HISS run on InAlCl₆ (C2, no. 5), two-dimensional crystal, 2-layer stack finished: calculated band gap = 6.09 eV
r2SCAN+rVV10 run on Nb₃Cl₈ (R3̄m, no. 166) finished: calculated band gap = 0.50 eV; vs experiment: Nb3Cl8 (P-3m1): optical gap = 1.12 eV (100 nm, optical absorption peak)
HSE06 run on Rb3KNp2Se6 (C2/m) finished: calculated band gap = 1.82 eV
PBE0 run on BaSrS2O8 (P-3m1) finished: calculated band gap = 7.55 eV
GW (G0W0 from r2SCAN) run on CuSnO₂ (C2/m, no. 12), (010)-plane biaxial strain: -3% finished: calculated band gap = 2.05 eV
HSE06 run on Na₂BaSnTe₄ (I4̄2m, no. 121) finished: calculated band gap = 1.13 eV
HSE06 run on Ca₂Au₃Si (Pmm2, no. 25) finished: calculated band gap = 0.00 eV
r2SCAN+D3(BJ) run on Zr2S3Te (P3m1) finished: calculated band gap = 0.00 eV
HSE06 run on K₄BaSrO₄ (P3̄m1, no. 164) finished: calculated band gap = 3.28 eV
HSE06 run on BaMo₆Te₆ (P6̄, no. 174) finished: calculated band gap = 0.00 eV
HSE06 run on PtTe (P63/mmc) finished: calculated band gap = 0.00 eV; vs experiment: PtTe (R-3m): band gap = 0 eV (a metal, no gap)
r2SCAN run on NbFeSi₂ (Pbam, no. 55) finished: calculated band gap = 0.00 eV
HSE06 run on Ag₂GeS₃ (Cmc2₁, no. 36) finished: calculated band gap = 1.64 eV; vs experiment: band gap = 1.98 eV (optical absorption edge)
HSE06 run on ZrCr₅Ga₂ (P4̄m2, no. 115) finished: calculated band gap = 0.00 eV
r2SCAN run on CsNdP4O12 (P21) (remark: 4f levels left out) finished: calculated band gap = 6.09 eV
r2SCAN run on WMn₃Ni₁₂ (P4/mmm, no. 123) finished: calculated band gap = 0.00 eV
revPBE0 run on R-Nb2O5 (C2/m), +2% biaxial strain in the (010) plane finished: calculated band gap = 4.80 eV; vs experiment: unstrained Nb2O5 (amorphous): band gap = 3.4 eV
HSE06 run on KBrO4 (Pnma) finished: calculated band gap = 5.88 eV
PBEsol run on Ni2In (Cmcm), +3% uniaxial strain along [100], other dimensions held finished: calculated band gap = 0.00 eV
HSE06 run on InGa₂AlSe₆(001) (C2/c, no. 15), 9.8 Å thick layer finished: calculated band gap = 2.10 eV
r2SCAN run on hexagonal WC (P6̄m2, no. 187), uniaxial [11̄00] strain of +1.2% finished: calculated band gap = 0.00 eV; vs experiment: unstrained WC (P-6m2): band gap = 0 eV (a metal, no gap)
GW (G0W0 from HSE06) run on Hg₂CdTe₂Se (Cmc2₁, no. 36) finished: calculated band gap = 0.57 eV
r2SCAN+D3(BJ)-ATM+SOC run on zircon LuVO₄, uniaxial [001] strain of +1.2% finished: calculated band gap = 3.29 eV; vs experiment: unstrained LuVO4 (I41/amd): band gap = 3.87 eV (luminescence excitation spectra)
r2SCAN+D3(BJ) run on HfSnPtSe₆ (R3, no. 146) finished: calculated band gap = 0.95 eV
r2SCAN run on W₄Tc (P4₂/mmc, no. 131) finished: calculated band gap = 0.00 eV
HSE06 run on Ru6Al5As (Immm) finished: calculated band gap = 0.00 eV
HSE06 run on RbTlIn₂Br₄ (P2/m, no. 10) finished: calculated band gap = 2.50 eV
HSE06 run on SrCaMo₂O₈ (I4̄, no. 82) finished: calculated band gap = 5.06 eV
HSE06 run on Cs₂RbSrBr₅ (Immm, no. 71) finished: calculated band gap = 4.82 eV
HSEsol run on Fe₆Co (R3̄m, no. 166), under 3 GPa finished: calculated band gap = 0.00 eV
r2SCAN run on TaNbNiP (P2₁/m, no. 11) finished: calculated band gap = 0.00 eV
LDA run on In₂Ga₃P₂Sb₃ (R3m, no. 160) finished: calculated band gap = 0.00 eV